Computed values

[GFN1-xTB (tight binding)] fluorite-type cobalt disilicide (Fm-3m): volume = 13.7 Å³ per atom [observed: volume 12.87 Å³/atom (diffraction)]
[r²SCAN] TlHoTe4 (P4/nbm): volume = 33.5 Å³ per atom
[SevenNet-0 (machine-learned potential)] Cs2InF5 (P4/mmm), (001) in-plane biaxial strain of -0.75%: volume = 24.7 Å³ per atom
[PBEsol] W2PtAg (Amm2): volume = 15.5 Å³ per atom
[r²SCAN] Ag5Au6Zn (Cmmm): volume = 17.1 Å³ per atom
[r²SCAN] Sr10Pd (C2/m): volume = 52.4 Å³ per atom
[PBEsol] CsBaSbBr6 (P312): volume = 44.9 Å³ per atom
[WC] Ca3SnF2 (Cmcm), (001) in-plane biaxial strain of +1.6%: volume = 23.0 Å³ per atom
[PBEsol] barium yttrium tantalate (P4/mmm): volume = 15.0 Å³ per atom
[r²SCAN] ZrFe6Ge4 (R-3m): volume = 13.7 Å³ per atom
[r²SCAN+U] Ba2Tb2Mn4O11 (Ibam): volume = 12.4 Å³ per atom
[r²SCAN] Ag5(HF2)2F8 (C2/m): volume = 12.9 Å³ per atom